Calculated properties

DFT-r2SCAN gives BaNi₂F₆ (Pnma, orthorhombic) an incompressibility of 77 GPa.
r2SCAN+U gives hexagonal YFeO₃ (P6₃cm, hexagonal) an incompressibility of 170 GPa.
DFT-r2SCAN gives Sc5Fe (C2/m) an incompressibility of 59 GPa.
DFT-r2SCAN predicts that NbFeAs (Pnma, orthorhombic) has an incompressibility of 164 GPa.
r2SCAN+rVV10 predicts that SiS₂ (P2₁/c, monoclinic) has an incompressibility of 16 GPa.
r2SCAN+U predicts that Sr₂Cu(AsO₄)₂ (C2/m, monoclinic) has an incompressibility of 64 GPa.
DFT-r2SCAN predicts that LaPdAgSn2 (P4/nmm) has an incompressibility of 88 GPa.
DFT-r2SCAN gives Ir₄PtGa₅ (P4/mmm, tetragonal) an incompressibility of 230 GPa.
DFT-r2SCAN gives Co₅NiPt₂ (P2/m, monoclinic) an incompressibility of 219 GPa.
r2SCAN+rVV10 gives CsCl-type ThTe an incompressibility of 91 GPa. In the lab, it shows a bulk modulus of 102 GPa (high-pressure X-ray diffraction).
DFT (LDA) gives beta-HfB₂O₅ an incompressibility of 247 GPa. Measurements on it find a bulk modulus of 223 GPa (single crystal, synchrotron single-crystal X-ray diffraction in a diamond anvil cell).
DFT-r2SCAN predicts that Ba2Pd2Ge (Fdd2) has an incompressibility of 48 GPa.
DFT-r2SCAN gives TmAgSn (P6̄2m, hexagonal) an incompressibility of 83 GPa.
DFT-r2SCAN predicts that GdScO2 (R-3m) has an incompressibility of 120 GPa.
DFT-PBEsol predicts that MgNiZn₂Ge (P4/nmm, tetragonal) has an incompressibility of 85 GPa.
DFT-r2SCAN predicts that Y₈CoCu₂ (C2/m, monoclinic) has an incompressibility of 52 GPa.
r2SCAN+rVV10 predicts that Sr₅N₂Se₂ (C2/m, monoclinic) has an incompressibility of 49 GPa.
DFT-PBEsol predicts that TaTiMo2P4 (Amm2) has an incompressibility of 206 GPa.
r2SCAN+U gives BaNiFeF7 (Cc) an incompressibility of 66 GPa.
r2SCAN+rVV10 gives ZrAu₃ (Pmmn, orthorhombic) an incompressibility of 168 GPa.
DFT-r2SCAN gives ScNi₃Si₂ (C2/m, monoclinic) an incompressibility of 168 GPa.
PET-OMat-S (machine-learned potential) gives NbSiC₂ (P3m1, trigonal) an incompressibility of 187 GPa.
DFT-r2SCAN predicts that Hf₃W₂Tc₄Zn (P4mm, tetragonal) has an incompressibility of 214 GPa.
DFT-r2SCAN gives Au₂AgIn (I4̄m2, tetragonal) an incompressibility of 114 GPa.